DFT results

WC predicts that YPt2 (space group Fd-3m) has an average volume per atom of 18 Å3/atom. When it is measured, the volume is 18.12 Å³/atom (diffraction).